r2SCAN+SOC run on Ba2Ag3Al4Sn [P-4m2], neutral Ag-on-Al antisite (site 2 of 3), 30-atom cell finished: density of states N(E) averaged over approximately E_F ± 0.4 eV = 0.502 states/eV per atom
r2SCAN run on Ta₂O₅ (tantalum pentoxide) [Pmmn, #59] finished: cohesive energy per atom with spin-orbit coupling (SOC) = 7.25 eV/atom [experiment: Ta2O5 (phase not stated): cohesive energy 7.16 eV per atom (atomization enthalpy at 298 K, from measured heats, thermochemical cycle)]
HSE06 run on Ce₅Y₃N₈ (cerium yttrium nitride) [R3̄m, #166] finished: magnitude of the largest Ce magnetic moment within atomic spheres = 0.89 Bohr magnetons
r2SCAN run on Pb₂MnNpS₅ (lead manganese neptunium sulfide) [Cmc2₁, #36] finished: principal component of the electric field gradient at the manganese site = 4.58 ×10²¹ V/m², (V_xx − V_yy)/V_zz at the Mn site = 0.65, Mn quadrupolar coupling constant C_Q (absolute value) = 36.5 MHz, Mn NQR frequency ν_NQR (highest line) = 10.2 MHz
HSE06 with spin–orbit coupling run on La₅Pb₃P (lanthanum lead phosphide) [P6₃/mcm, #193] finished: intrinsic carrier density at 300 K = 3e+19 cm⁻³, intrinsic carrier density at 600 K = 1.3e+20 cm⁻³, intrinsic carrier density at 900 K = 2.8e+20 cm⁻³
r2SCAN run on Na₃HF₂ [Immm, #71] finished: effective hole mass parallel to a = 1.2 mₑ, hole effective mass along b = 43 mₑ
r2SCAN+U on a learned potential's paths run on AlWO₄ (aluminum tungsten oxide) [C2/m, #12], Alᵢ migration, ion charge: 3, path: the easiest finished: activation barrier for hopping = 0.54 eV
r2SCAN with HSE06 band edges run on double perovskite Sr₂MgUO₆, V_Mg defect, under the most favorable growth conditions for the defect (remark: further charges may be stable) finished: formation energy for E_F in the middle of the band gap = 2.74 eV
r2SCAN run on intermetallic La₃Fe₄Al₂ [C2/m, #12] finished: La 5d orbital occupancy per atom = 2.3, mean energy of the filled lanthanum 5d states measured from the Fermi level = -1.76 eV, La 4f orbital occupancy per atom = 0.2, mean energy of the filled lanthanum 4f states measured from the Fermi level = -1.26 eV, Fe 3d orbital occupancy per atom = 6.7, mean energy of the filled iron 3d states measured from the Fermi level = -2.40 eV
HSE06 run on intermetallic Nb₃Au [P4/nmm, #129] finished: calculated VBM–CBM gap = 0.00 eV [experiment: Nb3Au (phase not stated): band gap 0 eV (a metal, no gap)]
r2SCAN with spin–orbit coupling run on TlYI₄ (thallium yttrium iodide) [C2/m, #12] finished: valence-band spin splitting = 0.00 meV, k-linear spin-splitting coefficient of the valence band = 0.00 eV Å, SOC-induced conduction-band spin splitting = 0.00 meV, spin-splitting coefficient α for conduction electrons = 0.00 eV Å
r2SCAN+U+rVV10 run on ZrVBr₆ (zirconium vanadium bromide) [P3̄1m, #162] finished: CBM effective mass = 1.70 mₑ
r2SCAN+rVV10 run on NaTlUS₃ (sodium thallium uranium sulfide) [P2₁/m, #11] finished: μ_0M = 0.15 T, spin polarisation P(E_F) = 100 %
HSE06+D3 run on BaBiO₂I [Cmcm, #63] finished: ΔH_f = -1.96 eV/atom
HSE06 run on Mg₂Cd₃Se₅ (magnesium cadmium selenide) [I4̄m2, #119], Al_Mg defect finished: donor level (0/+1) above E_v = 2.22 eV, donor level (0/+1) below E_c = 0.03 eV
r2SCAN+U ΔSCF, scaled to measurement run on LaOBr (lanthanum oxybromide) [P4/nmm, #129] finished: predicted lowest Ce³⁺ 4f → 5d excitation energy = 3.52 eV
HSE06 run on melt-quenched amorphous Al₅₀N₅₀, As_Al defect (remark: this method missed its lab check in oxides; a learned potential made the glass; only 2 of 6 sites gave a value) finished: σ of the vertical level E − E_V over sites, q = +2 → +1 = 0.84 eV
r2SCAN with spin–orbit coupling run on Mn₂NbSi (manganese niobium silicide) [Fm3̄m, #225] finished: spin part of the magnetisation = 1.08 T
r2SCAN+U shifted to the HSE06 gap run on KMn₃FeO₈ (potassium manganese iron oxide) [Cm, #8] finished: calculated absorption threshold measured from the band-gap energy = 0.26 eV, direct absorption onset at α = 10 μm⁻¹ = 3.36 eV, α_direct at λ = 589 nm = 0.00 per μm, ideal solar cell efficiency η (thickness L = 0.5 μm, direct absorption) = 5.2 %
HSE06+D3 run on B2 ZrCo [Pm-3m] finished: ΔH_f = -0.45 eV/atom [experiment: formation enthalpy -71.6 kJ/mol (298 K, direct synthesis calorimetry)]
GW (G0W0 from r2SCAN) run on AgHgSI [Pmma, #51], ε_biax = +2.4% in the (001) plane, all other strains zero finished: calculated VBM–CBM gap = 2.37 eV
r2SCAN run on intermetallic TaNbMo₂ [F4̄3m, #216] finished: Bader partial charge averaged over Ta sites = 0.27 e, Bader partial charge averaged over Nb sites = 0.41 e, Bader partial charge averaged over Mo sites = -0.34 e
SCAN run on Mn5SbAs4 [Immm] (remark: doubtful: it includes the strain energy of another functional's geometry) finished: ΔH_f = -0.31 eV/atom
r2SCAN run on Li10N3Br [P-6m2] finished: peak center of the strongest Raman line = 549 cm-1, percentage of the total Raman spectral area in the strongest line = 42, absolute Raman scattering efficiency of the strongest line = 180 ×10⁻⁹ per cm per sr, Raman efficiency (total) = 420 ×10⁻⁹ per cm per sr, average ion-clamped dielectric constant = 4.48